Simulation summary

1. MgGa2O4 in P4_122, No. 91, (001) surface, half a layer of Ga termination above MgGaO4: r2SCAN outer atoms move out from slab middle (Ga) -1.19 Å
2. C10H12O2S4W in P-1, No. 2: r2SCAN+rVV10 mean electron effective mass 7.30 m_e
3. Hf2TiGa2 in P4/mbm, No. 127: r2SCAN volume 18 Å³/atom
4. RbSbBrF3 in P-1, No. 2, (010) surface, F termination above Rb, from the bulk band edges: HSE06 surface electron affinity 2.2 eV
5. amorphous gallium-arsenic-tellurium (8 at.% Ga, 37 at.% As and 55 at.% Te): a learned potential density 5.302 g/cm³, number density 30.855 atoms/nm³, mean coordination 2.675
6. MgZrO3 in R-3: r2SCAN net magnetic moment 0.0 μB/atom
7. Y3Mg3Pd2Al in P-62m: r2SCAN formation energy -0.5 eV/atom
8. MnP-type IrSi in Pnma: revPBE formation energy -0.7 eV/atom; vs observed: formation enthalpy -127.6 kJ/mol (powder, high-temperature mixing calorimetry)